First-principles data

BaGaSnH (P3m1)
functional: r²SCAN
cell volume per atom: 24.3 A^3/atom

orthorhombic magnesium beryllium boride (MgBeB₄) (Cmmm, no. 65)
functional: r²SCAN
cell volume per atom: 8.3 A^3/atom

tetragonal B₂NAs (P4̄m2, no. 115), at 6 GPa
functional: revTPSS
cell volume per atom: 9.3 A^3/atom

BaSr2As2 (I-42d)
functional: r²SCAN
cell volume per atom: 34.3 A^3/atom

Y2SnTe3 (P-4m2)
functional: HSEsol
cell volume per atom: 27.5 A^3/atom

monoclinic actinium gallium oxide (AcGaO) (P2₁/m, no. 11)
functional: r²SCAN
cell volume per atom: 23.6 A^3/atom

β-molybdenum monoboride
functional: PET-MAD-S 1.6 (machine-learned potential)
cell volume per atom: 10.3 A^3/atom
expt.: MoB (I41/amd): volume = 10.23 Å³/atom (diffraction)

CaTi2O4-type magnesium chromite
functional: r²SCAN+U
cell volume per atom: 9.4 A^3/atom
expt.: MgCr2O4 (Fd-3m): volume = 10.33 Å³/atom (diffraction)

hexagonal scandium gold germanide (ScAuGe) (P6₃mc, no. 186), -4.5% biaxial strain in the (0001) plane
functional: AM05
cell volume per atom: 17.3 A^3/atom
expt.: unstrained ScAuGe (P63mc): volume = 18.34 Å³/atom (diffraction)

orthorhombic yttrium titanium boride (YTiB₄) (Immm, no. 71)
functional: r²SCAN
cell volume per atom: 10.3 A^3/atom

orthorhombic rubidium copper bromide (RbCu₂Br₃) (Cmcm, no. 63)
functional: HSEsol
cell volume per atom: 27.8 A^3/atom

full-Heusler Fe2TiGe (Fm-3m)
functional: r²SCAN
cell volume per atom: 11.8 A^3/atom

trigonal aluminum gallium arsenide (Al₂GaAs₃) (P3m1, no. 156)
functional: MACE-MPA-0 (machine-learned potential)
cell volume per atom: 23.5 A^3/atom

hexagonal strontium digermanide (SrGe₂) (P6/mmm, no. 191)
functional: RPBE
cell volume per atom: 27.7 A^3/atom
expt.: SrGe2 (P-3m1): volume = 25.11 Å³/atom (diffraction)

cubic ScPb₂TaO₆ (Fm3̄m, no. 225)
functional: MACE-MPA-0 (machine-learned potential)
cell volume per atom: 13.9 A^3/atom

monoclinic RbTiO₂(OH) (Pm, no. 6)
functional: r²SCAN
cell volume per atom: 14.0 A^3/atom

rock-salt CaS (Fm-3m), +1.2% uniaxial strain along [001]
functional: PBE+D3(BJ)
cell volume per atom: 22.5 A^3/atom
expt.: unstrained CaS (Fm-3m): volume = 23.03 Å³/atom (diffraction)

cubic ordered Si₀.₁₂₅Ge₀.₈₇₅ (P4̄3m, no. 215)
functional: PET-OMAD-S (machine-learned potential)
cell volume per atom: 22.4 A^3/atom

hexagonal scandium aluminum nitride (Sc₂AlN) (P6₃/mmc, no. 194)
functional: r²SCAN+rVV10
cell volume per atom: 16.0 A^3/atom

rhombohedral lanthanum magnesium tin oxide (La₂MgSnO₆) (R3̄, no. 148)
functional: r²SCAN
cell volume per atom: 12.9 A^3/atom

rhombohedral intermetallic Zr₂Co₃Ni (R3̄m, no. 166)
functional: r²SCAN
cell volume per atom: 14.0 A^3/atom

Nb2Si (P-3m1)
functional: r²SCAN
cell volume per atom: 17.7 A^3/atom

CsSbO2 (C2/c)
functional: r²SCAN+rVV10
cell volume per atom: 23.1 A^3/atom

PbNi(SeO3)2 (Cmc21)
functional: PBE
cell volume per atom: 15.1 A^3/atom
expt.: volume = 14.40 Å³/atom (293 K, diffraction)